First-principles data

orthorhombic Ba2 Bi2 Ca1 (Cmc2$_{1}$, No. 36), O$_{\mathrm{Bi}}$, site 4a at 0 0.18 0.74 by r²SCAN+rVV10 with HSE06 band edges → spectral width of the emission at T = 300 K (h⁺ capture, initial q = 0) 0.34 eV
rhombohedral In3 S8 Ti1 Zr3 (R-3m, No. 166) by r2SCAN → first-neighbor distance r(Ti–S) 2.51 Å, first-neighbor distance r(Zr–S) 2.58 Å, first-neighbor distance r(In–S) 3.14 Å
rhombohedral vanadium aluminum carbide (R3m, No. 160) by BLYP (remark: doubtful: it includes the strain energy of another functional's geometry) → ΔE$_{f}$ -0.52 eV/atom; vs lab value: V2AlC (P63/mmc): formation enthalpy -188.3 kJ/mol (298 K, from measured equilibrium temperature)
LaScO$_{3}$/BiLu$_{0.75}$Y$_{0.25}$O$_{3}$ heterojunction (substrate: LaScO$_{3}$(001)) by a dielectric-dependent hybrid + SOC → valence-band offset (LaScO$_{3}$ minus BiLu$_{0.75}$Y$_{0.25}$O$_{3}$) -1.072 eV, theoretical band gap of LaScO$_{3}$ 6.168 eV, theoretical band gap of BiLu$_{0.75}$Y$_{0.25}$O$_{3}$ 3.561 eV
cubic RbCl(100) deposited on tetragonal BaS$_{3}$(001) by r²SCAN+rVV10 with HSE06 band edges → valence-band offset (RbCl minus BaS$_{3}$) -1.02 eV, conduction-band offset (RbCl minus BaS$_{3}$) 2.82 eV
monoclinic K3 Na1 Se6 U2 (C2/m, No. 12) by r²SCAN+rVV10 → ΔE$_{f}$ -1.60 eV/atom
BaPtSn (P213) by PBEsol + SOC → phonon energy at which the cumulative resistivity at 77 K reaches 50% of its total 7.4 meV
rhombohedral Hg1 Mg1 Te2 (R3m, No. 160) by r²SCAN + SOC (remark: The undoped crystal's own electrons and holes change the coefficient by 10 μV/K or more up to 10¹⁸ per cm³ at 600 K and up to 10¹⁹ at 900 K, and the second set's often at heavier doping and lower temperature too. Those values, of which some even have their sign reversed, hang on the gap, and on giving electrons and holes the same relaxation time. r2SCAN usually makes a gap too narrow. HSE06 gives these bands a gap of 0.74 eV) → S (undoped, τ ∝ 1/DOS, 300 K) -709 μV/K, S (undoped, τ ∝ 1/DOS, 600 K) -353 μV/K, S (undoped, τ ∝ 1/DOS, 900 K) -232 μV/K